r²SCAN+rVV10 gives trigonal Li<sub>4</sub>AgB<sub>2</sub> (P-3m1, no. 164) a volume per atom of 14.2 Å^3/atom.
PET-OMAD-S (machine-learned potential) predicts that CsCl-type potassium bromide has a volume per atom of 30.4 Å^3/atom. In the lab, KBr (Fm-3m) shows a volume of 35.69 Å³/atom (diffraction).
r²SCAN+U gives NiRhF7 (C2221) a volume per atom of 12.2 Å^3/atom.
r²SCAN predicts that cubic PaIr<sub>3</sub>B (Pm-3m, no. 221) has a volume per atom of 15.4 Å^3/atom.
GGA-PBEsol predicts that SiSn (P-6m2) has a volume per atom of 26.8 Å^3/atom.
r²SCAN gives hexagonal Lu<sub>2</sub>In (P6<sub>3</sub>/mmc, no. 194) a volume per atom of 25.9 Å^3/atom.
r²SCANh predicts that tetragonal cesium tetrafluoromanganate(II) (Cs<sub>2</sub>MnF<sub>4</sub>) (I4/mmm, no. 139) has a volume per atom of 19.6 Å^3/atom.
r²SCAN+rVV10 predicts that tetragonal SrTiN<sub>2</sub> (P4/nmm, no. 129) has a volume per atom of 14.4 Å^3/atom.
optB88-vdW gives Cs3LiF4 (Pm-3m) a volume per atom of 25.3 Å^3/atom.
rigid-ion Morse (force field) gives monoclinic Si<sub>2</sub>GeO<sub>6</sub> (C2, no. 5) a volume per atom of 13.7 Å^3/atom.
r²SCAN+rVV10 predicts that RbTlI2 (P4/mmm) has a volume per atom of 39.1 Å^3/atom.
MACE-MPA-0 (machine-learned potential) gives tetragonal Sc<sub>3</sub>AlN<sub>4</sub> (I4/mmm, no. 139) (+1% biaxial strain parallel to (001)) a volume per atom of 10.9 Å^3/atom.
r²SCAN+rVV10 predicts that NaOsWO6 (P21/m) has a volume per atom of 11.9 Å^3/atom.
GGA-PBEsol gives Th2Ru (I4/mcm) a volume per atom of 24.4 Å^3/atom.
r²SCAN0 gives orthorhombic sodium tetrachloroberyllate (Na<sub>2</sub>BeCl<sub>4</sub>) (Pnma, no. 62) a volume per atom of 23.1 Å^3/atom.
GGA-PBEsol gives AlB2-type hafnium diboride (P6/mmm, no. 191) a volume per atom of 9.7 Å^3/atom. In experiments on it, the volume is 9.90 Å³/atom (diffraction).